Simulation summary

According to r2SCAN+rVV10 shifted to the HSE06 gap, tetragonal GdTeCl in P4/nmm has a static index of refraction (electronic only) of 2.89, an optical dielectric constant of 8.38, a refractive index n (λ = 589 nm) of 3.26, a zero-frequency electronic birefringence Δn(0) of 0.201, a birefringence at 589 nm of 0.264 and a direct-transition absorption onset at α = 1 × 10⁴ cm⁻¹ of 1.53 eV.
At the r2SCAN+rVV10 shifted to the HSE06 gap level, monoclinic BaCa2PbCl8 in P2/m shows a static index of refraction (electronic only) of 1.76, an optical dielectric constant of 3.09, a refractive index n (λ = 589 nm) of 1.79, a zero-frequency electronic birefringence Δn(0) of 0.032, a birefringence at 589 nm of 0.033 and an Abbe value of 32.
Experiment gives CdGa2Te4 (I-4) a refractive index of 3 (spectroscopic ellipsometry). At the r2SCAN+rVV10 shifted to the HSE06 gap level, defect chalcopyrite cadmium gallium telluride in I-4 shows a static index of refraction (electronic only) of 2.93, an optical dielectric constant of 8.58, a refractive index n (λ = 589 nm) of 3.47, a zero-frequency electronic birefringence Δn(0) of 0.003, a birefringence at 589 nm of 0.014 and a direct-transition absorption onset at α = 1 × 10⁴ cm⁻¹ of 2.07 eV.
At the r2SCAN shifted to the HSE06 gap level, tetragonal Mg14CdZnO16 in P4/mmm shows a static index of refraction (electronic only) of 1.74, an optical dielectric constant of 3.03, a refractive index n (λ = 589 nm) of 1.76, a zero-frequency electronic birefringence Δn(0) of 0.009, a birefringence at 589 nm of 0.010 and an Abbe value of 56.
At the r2SCAN+rVV10 shifted to the HSE06 gap level, orthorhombic caesium tribromide (CsBr3) in Pnma shows a static index of refraction (electronic only) of 2.03, an optical dielectric constant of 4.14, a refractive index n (λ = 589 nm) of 2.18, a zero-frequency electronic birefringence Δn(0) of 0.602, a birefringence at 589 nm of 0.785 and an Abbe value of 8.8.
According to r2SCAN+U shifted to the HSE06 gap, Co3Nb(PO4)4 in Pm has a static index of refraction (electronic only) of 1.91, an optical dielectric constant of 3.64, a refractive index n (λ = 589 nm) of 1.98, a zero-frequency electronic birefringence Δn(0) of 0.130, a birefringence at 589 nm of 0.231 and a direct-transition absorption onset at α = 1 × 10⁴ cm⁻¹ of 1.82 eV.
At the r2SCAN shifted to the HSE06 gap level, orthorhombic Nb2Pd3S8 in Pbam shows a static index of refraction (electronic only) of 3.42, an optical dielectric constant of 11.7, a refractive index n (λ = 589 nm) of 3.99, a zero-frequency electronic birefringence Δn(0) of 0.192, a birefringence at 589 nm of 0.650 and a direct-transition absorption onset at α = 1 × 10⁴ cm⁻¹ of 1.36 eV.
Measurements on SiO2 (amorphous) find a refractive index of 1.46 (infrared) and an electronic permittivity of 2.13. Measurements on SiO2 (quartz (amethyst), P3121) find a size of the birefringence of 0.009 (single crystal). At the r2SCAN shifted to the HSE06 gap level, SiO2 in Cmcm shows a static index of refraction (electronic only) of 1.37, an optical dielectric constant of 1.89, a refractive index n (λ = 589 nm) of 1.38, a zero-frequency electronic birefringence Δn(0) of 0.001, a birefringence at 589 nm of 0.001 and an Abbe value of 87.
At the r2SCAN+U shifted to the HSE06 gap level, rhombohedral Nb3W(PO4)6 in R3 shows a static index of refraction (electronic only) of 2.05, an optical dielectric constant of 4.19, a refractive index n (λ = 589 nm) of 1.87, a zero-frequency electronic birefringence Δn(0) of 0.011, a birefringence at 589 nm of 0.029 and a direct-transition absorption onset at α = 1 × 10⁴ cm⁻¹ of 0.80 eV.
According to r2SCAN shifted to the HSE06 gap, orthorhombic Sr2GaCmO5 in Fmmm has a static index of refraction (electronic only) of 1.96, an optical dielectric constant of 3.85, a refractive index n (λ = 589 nm) of 2.00, a zero-frequency electronic birefringence Δn(0) of 0.012, a birefringence at 589 nm of 0.014 and an Abbe value of 38.
At the r2SCAN+rVV10 shifted to the HSE06 gap level, tetragonal Ag2AuPSe4 in I-4 shows a static index of refraction (electronic only) of 3.20, an optical dielectric constant of 10.2, a refractive index n (λ = 589 nm) of 3.85, a zero-frequency electronic birefringence Δn(0) of 0.004, a birefringence at 589 nm of 0.194 and a direct-transition absorption onset at α = 1 × 10⁴ cm⁻¹ of 0.86 eV.
At the r2SCAN+rVV10 shifted to the HSE06 gap level, CsZnO in Immm shows a static index of refraction (electronic only) of 1.91, an optical dielectric constant of 3.66, a refractive index n (λ = 589 nm) of 1.96, a zero-frequency electronic birefringence Δn(0) of 0.102, a birefringence at 589 nm of 0.159 and a direct-transition absorption onset at α = 1 × 10⁴ cm⁻¹ of 1.86 eV.
At the r2SCAN+rVV10 shifted to the HSE06 gap level, triclinic C13H11NS2 in P-1 shows a static index of refraction (electronic only) of 1.95, an optical dielectric constant of 3.80, a refractive index n (λ = 589 nm) of 2.05, a zero-frequency electronic birefringence Δn(0) of 0.529, a birefringence at 589 nm of 0.668 and an Abbe value of 9.8.
According to r2SCAN shifted to the HSE06 gap, tetragonal AgPdIrF6 in P42nm has a static index of refraction (electronic only) of 2.25, an optical dielectric constant of 5.05, a refractive index n (λ = 589 nm) of 1.35, a zero-frequency electronic birefringence Δn(0) of 0.013, a birefringence at 589 nm of 0.645 and a direct-transition absorption onset at α = 1 × 10⁴ cm⁻¹ of 1.61 eV.
At the r2SCAN+U+rVV10 shifted to the HSE06 gap level, monoclinic MnNp2Cl8 in C2/m shows a static index of refraction (electronic only) of 1.89, an optical dielectric constant of 3.56, a refractive index n (λ = 589 nm) of 1.93, a zero-frequency electronic birefringence Δn(0) of 0.140, a birefringence at 589 nm of 0.174 and an Abbe value of 25.